GGA-PBEsol gives tetragonal barium peroxide (I4/mmm) (under an applied pressure of 7.5 GPa) (remark: without LO-TO splitting) a highest zone-center phonon frequency of 943 cm-1. Experiment gives BaO2 (I4/mmm) at ambient pressure a highest zone-centre phonon of 843 cm⁻¹ (powder, Raman).

PBE+U gives Mn2GeRuO6 (R3) a largest atomic moment of 4.11 μB, a magnetisation of 0.83 T, a size of the spin polarisation at Fermi level of 100 % and a lead of parallel spins over the best other order of 43 meV per magnetic atom.

PET-OMAD-S (machine-learned potential) gives TaZr2C2N (P3m1) a lowest optical phonon at the zone centre (negative if imaginary) of 111.9 cm⁻¹.

PET-OMAD-S+D3(BJ) (machine-learned potential) gives InGaAlP3 (P3m1) a bulk modulus of 79 GPa.

r2SCAN+rVV10 gives Be3HCO3(OH) (Pm) a hole self-trapping energy of 0.52 eV and a depth of the self-trapped hole's level of 1.87 eV.

G0W0 from r2SCAN gives NaZrO(PO4) (C2/c) a least direct gap by G0W0 from r2SCAN of 6.96 eV and an excess of the least direct gap over the band gap by G0W0 from r2SCAN of 0.03 eV.

r2SCAN+rVV10 predicts that NaMn2SbSe (I4mm) has a hole mass in the heaviest direction of 17.19 mₑ, a holes' distance to the next band at their edge of 0.66 eV, an electrons' least distance to the next band, among the states near their edge of 0.10 eV and a holes' least distance to the next band, among the states near their edge of 0.56 eV.

r²SCAN predicts that half-Heusler MgNiSb (F-43m) has a net magnetic moment of 0.00 μB/atom.

r2SCANh gives Cd5(BO3)3F (Cm) a net magnetic moment of 0.00 μB/atom.

r²SCAN gives AlB2-type NbB2 (P6/mmm) (-0.5% uniaxial strain along [0001]) a density of states within about 0.2 eV of the Fermi level of 0.324 states/eV per atom, a mean Fermi velocity of 8.548 10⁵ m/s, a Drude plasma energy (mean over directions) of 8.632 eV, a Drude plasma energy (in the basal plane) of 8.518 eV, a Drude plasma energy (along c) of 8.854 eV and a resistivity times mean free path, ρλ (mean over directions) of 6.058 10⁻¹⁶ Ω m².

r2SCAN+rVV10 gives phosphorus triiodide (P6_3cm) a density of 4.32 g/cm³, an energy above competing phases of 5 meV/atom and a cohesive energy of 2.04 eV/atom. In experiments on PI3 (hexagonal, P63), the density is 4.18 g/cm³ (X-ray density).

PBE0 gives Rb3Mg2F7 (I4/mmm) a net magnetic moment of 0.00 μB/atom.

HSE gives Cs2SnBr2Cl4 (I4/mmm) a calculated least direct gap of 3.15 eV.

HSE predicts that Y4Zr3O12 (P-1) has a calculated least direct gap of 6.01 eV, a density of 5.45 g/cm³ and an energy above competing phases of -14 meV/atom.

r2SCAN+rVV10 predicts that Li5B4C6 (C2/m) has a net magnetic moment of 0.00 μB/atom.

GGA-PBEsol gives KO3Cl phase II a lowest optical phonon at the zone centre (negative if imaginary) of 95.20 cm⁻¹.

r2SCAN+rVV10 predicts that CuAlSn2P4 (I-4) has a formation energy of -0.27 eV/atom.

r²SCAN gives Zn2GeSiN4 (P2_1) (under +4.5% shear between [001] and [010]) a mean distance to the nearest neighbour of 1.840 Å, a shortest distance from Ge to its first shell of neighbours of 1.834 Å and a longest distance from Ge to its first shell of neighbours of 1.867 Å.

GGA-PBEsol predicts that NaFeHf2O6 (Amm2) (remark: not the ground state) has a largest spin moment on one atom of 3.895 μB.

GGA-PBEsol gives ordered Cs0.75Li0.25F (Pm-3m) a density of 4.168 g/cm³, a mean distance to the nearest neighbour of 2.884 Å, a lattice constant a of 5.768 Å, a mean distance from Li to its 6 nearest neighbours of 2.884 Å and a mean distance from Cs to its 6 nearest neighbours of 2.884 Å.

PBE+rVV10L gives a sheet of 3R-MoSSe (R3m) (3 layers) a calculated band gap of 0.33 eV. When MoSSe (P3m1) is measured, the optical gap is 1.68 eV (film, 1 layer, photoluminescence).

r²SCAN gives Ba2Pb (Pnma) (element: Ba) a lowest frequency by r2SCAN among the optical phonons at the zone's centre and the waves that double the cell of 19 cm⁻¹.

r²SCAN predicts that NaAlO2 (Pna21) has an electronic permittivity of 2.49, a lowest optical vibration of 128 cm⁻¹, a highest vibration at Γ, with the longitudinal shift of 922 cm⁻¹ and a polar coupling factor 1/ε∞ − 1/ε0 of 0.220.

r²SCAN predicts that LuAu2Al (Fm-3m) has a calculated band gap of 0.00 eV.